Within PBEsol, SrNiCu2 in R-3m is found to have a volume of 18.6 Å³/atom. Pb₃Os₂O₈ in P2, no. 3 was studied in r2SCAN, where its volume equals 14.8 Å³/atom. Within HSE06, β-NaFeO2-type cadmium germanium nitride is found to have a volume of 13.1 Å³/atom. Cu₃(P₂O₇)₂ in P1̄, no. 2 was studied in r2SCAN, where its volume equals 11.5 Å³/atom. Ti₂GeO₆ in Ibam, no. 72 was studied in r2SCAN, where its volume equals 17.2 Å³/atom. Within r2SCAN+rVV10, TaRu₂In in Fm3̄m, no. 225 is found to have a volume of 15.7 Å³/atom. Within EAM (force field), theta-Al2Cu in I4/mcm (+1.2% biaxial strain in the (100) plane) is found to have a volume of 14.9 Å³/atom. In the lab, unstrained Al2Cu (I4/mcm) shows a volume of 14.96 Å³/atom (diffraction). Al5As3Sb2 in Imm2 (+2% biaxial strain in the (001) plane) was studied in TM, where its volume equals 25.4 Å³/atom. YGaAl₂N₄ in Pmm2, no. 25 (uniaxial strain ε = +3.6% along [010]) was studied in r2SCAN+D3(BJ)-ATM, where its volume equals 12.2 Å³/atom. Cs₃WBr₈ in Cmc2₁, no. 36 was studied in r2SCAN+U+rVV10, where its volume equals 36.8 Å³/atom. Within r2SCAN+rVV10, CsIn₂Bi₂ in I4/mmm, no. 139 is found to have a volume of 38.0 Å³/atom. Within r2SCAN+rVV10, PdTiSe₄ in P2/m, no. 10 is found to have a volume of 22.3 Å³/atom.